Calculated properties

| Formula | Symmetry | experiment | Theory | Average volume per atom [Å3/atom] |
|---|---|---|---|---|
| MgThIBr₅ | Cm | - | rVV10 | 36 |
| RbNaSn₂O₂F₆ | Pnma | - | HSE06 | 16 |
| LiHgSeI | R3m | - | PBEsol | 30 |
| VW3S2Se6 | P-6m2 | - | rev-vdW-DF2 | 20 |
| C₈H₁₆N₆NiO₄ | P2₁/c | - | r2SCAN+rVV10 | 8 |
| indium gallium aluminum arsenide In₂GaAl₃As₆ | P3m1 | - | PBEsol | 25 |
| MgFe(SeO4)2 | I-4m2 | - | r2SCAN+U | 12 |
| zircon-type CeVO₄ | - | volume = 14.62 Å³/atom (diffraction) | SCAN | 15 |
| zirconium germanide ZrGe₂ | P4/nmm | ZrGe2 (Cmcm): volume = 17.78 Å³/atom (diffraction) | r²SCAN | 19 |
| Mg₃Cu₄Al intermetallic | I4/mmm | - | SG4 | 14 |
| γ-CuI | - | volume = 27.74 Å³/atom (diffraction) | HSE06 | 28 |
| Sc3TiIn4 | P4/mmm | - | r²SCAN | 21 |